Calculated properties

Formula, Space group, System, Theory, Remark, Result, experimental value
Cu₂ZnTiSe₄, I4̄, -, r2SCAN+rVV10, -, net magnetic moment μ 0.00 μB per atom, -
MoReB, Fmmm, -, DFT (r2SCAN), -, solar absorptance α_s (flat surface) 36 %; localised surface plasmon Q factor (−ε_1/ε_2) for 250 nm light 0.12; reflectivity at 250 nm 51 %; visible light transmittance of a film 10 nm thick 15 %; difference in reflectivity between polarization directions at a wavelength of 250 nm 6 points; ratio of the second-largest to the largest principal plasma energy 0.70, -
TiNi₂B, Fm3̄m, -, DFT (PBEsol), -, frequency of the lowest Γ-point optical mode (negative values denote imaginary frequencies) 115.4 cm^-1, -
InGaAlN₃, P3m1, -0.75% biaxial strain parallel to (112̄0), DFT (PBE), -, "frequency of the lowest Γ-point optical mode (negative values denote imaginary frequencies) 116.2 cm^-1; relative permittivity ε_r (electronic contribution, averaged over directions) 7.822; direction-averaged n(0) 2.797", -
zinc blende gallium arsenide, -, -, DFT (PBEsol), -, m_h* (harmonic average over directions) 0.066 mₑ; Voigt–Reuss–Hill shear modulus 43.26 GPa; aggregate Young's modulus Y (VRH) 107.5 GPa; elastic stiffness constant C11 109.8 GPa; elastic stiffness constant C12 49.62 GPa, "hole mass = 0.5 m_e (298 K), shear modulus = 48.7 GPa, Young's modulus = 120 GPa (zincblende), C11 = 118 GPa (293 K), C12 = 53.72 GPa (single crystal, 300 K)"
Mn2OSe, I-42d, -, BEEF-vdW, -, calculated direct gap E_g^dir 1.36 eV, -
SrIn₂, P6₃/mmc, -, DFT (PBEsol), doubtful, resistivity ρ at 300 K 33.6 μΩ cm, -
BaNb₂O₅, I4̄m2, -, DFT (r2SCAN), -, mean atomic volume 12.9 A^3/atom, -
TiMoN, P3m1, -, DFT (PBEsol), -, mean atomic volume 11.9 A^3/atom, -
Pd₂AgH₂, I4/mmm, -, linear response in PBEsol, -, electron-phonon coupling strength 0.53, -
Sr₂BN₂(N₃), P6̄m2, -, DFT (r2SCAN), -, enthalpy of formation -0.80 eV atom⁻¹, -
LuIn₄P₅S₂₀, C2, -, DFT (r2SCAN), -, high-frequency relative permittivity 5.33, -
LiCoTaSe4, R3m, -, DFT (r2SCAN), -, density ρ 7.00 g/cm³; cohesive energy per atom 4.27 eV atom⁻¹; density of states at the Fermi level 0.452 per eV per atom, -
"Ba in 400 nm of Ga19In17N36, doped to 1e17 cm⁻³", -, -, VASP (PBE), -, energy level above the valence-band maximum (VBM) 0.6657 eV; open-circuit voltage (V_OC) 1.44 V; power conversion efficiency (PCE) 17.8 %, -
SrLuTcH₆, R3m, -, DFT (r2SCAN), -, density ρ 6.03 g/cm³; cohesive energy per atom 3.48 eV atom⁻¹, -
Pb₂SnSTe₂, P3̄m1, -, PET-OMAD-S (machine-learned potential), -, frequency of the lowest Γ-point optical mode (negative values denote imaginary frequencies) 41.06 cm^-1, -
La₂C₂IBr, -, two-dimensional structure, DFT (PBEsol), -, a-axis lattice constant 4.064 Å; unit-cell edge length b 7.463 Å; z_max − z_min of the atomic positions 7.073 Å, -
Rb4OI2, I4/mmm, -, r2SCAN+rVV10, -, density ρ 3.73 g/cm³; decomposition energy ΔE_d (compound minus competing phases) -5 meV atom⁻¹; cohesive energy per atom 2.79 eV atom⁻¹, -
wurtzite boron arsenide, P6₃mc, -, DFT-LDA, -, m_h* (harmonic average over directions) 0.304 mₑ, -
TiWN, I4₁md, -, DFT (PBEsol), -, mean density of states in a window of roughly ±0.2 eV centred on E_F 0.564 states/eV per atom; Voigt–Reuss–Hill shear modulus 130.1 GPa; aggregate Young's modulus Y (VRH) 336.3 GPa; elastic stiffness constant C11 548.3 GPa; elastic stiffness constant C12 156.0 GPa; elastic stiffness constant C13 177.2 GPa, -
Na₂MgO₂, P3̄m1, -, DFT (PBE), -, density ρ 2.24 g/cm³; decomposition energy ΔE_d (compound minus competing phases) 204 meV atom⁻¹; cohesive energy per atom 3.57 eV atom⁻¹; density of states at the Fermi level 0.03 per eV per atom, -
CaTiSiO5, C2/c, -, DFT (r2SCAN), -, enthalpy of formation -3.32 eV atom⁻¹, CaTiSiO5 (sphene): formation enthalpy = -2603.3 kJ/mol (298 K)
SnGeSe₄, I4̄, -, PBE0, -, calculated largest gap near E_F 2.800 eV; calculated HOMO-LUMO energy gap ΔE_HL 2.800 eV, -
orthorhombic silicon diselenide, Ibam, -, r2SCAN+D4, -, enthalpy of formation -0.50 eV atom⁻¹, "formation enthalpy = -180 kJ/mol, or -0.61 eV/atom (298 K, thermochemical tables)"
Ti₄In₂BC, P3̄m1, -, DFT (r2SCAN), -, enthalpy of formation -0.62 eV atom⁻¹, -
ZnInAlO₄ (112̄0) surface, R3m, 4.9 Å thick, HSE03, -, calculated E_g (direct) 2.455 eV, -
diamond-cubic germanium (110) surface, -, 8.0 Å thick hydrogen-passivated film, PET-OMat-S (machine-learned potential), -, γ (relative to bulk and molecular H₂) 0.259 J/m2, -
Au₄P₂S₆, C2/m, -, optB86b-vdW, -, mean atomic volume 24.6 A^3/atom, -
PbPd₂O₄, I4₁/a, -, DFT (PBE), -, density ρ 8.91 g/cm³; decomposition energy ΔE_d (compound minus competing phases) -60 meV atom⁻¹; cohesive energy per atom 3.94 eV atom⁻¹; density of states at the Fermi level 0.53 per eV per atom, -
CuCr2O4, Fd-3m, -, DFT (PBE), -, density ρ 5.30 g/cm³; decomposition energy ΔE_d (compound minus competing phases) 27 meV atom⁻¹; cohesive energy per atom 5.07 eV atom⁻¹; density of states at the Fermi level 0.74 per eV per atom, "CuCr2O4 (tetragonal, I41/amd): density = 5.4 g/cm³ (298 K)"
EuNb₂VN₄, P3̄m1, -, DFT (r2SCAN), -, net magnetic moment μ 1.01 μB per atom, -
Ba₂SrH₆, P6̄2m, -, DFT (r2SCAN), -, mean atomic volume 16.9 A^3/atom, -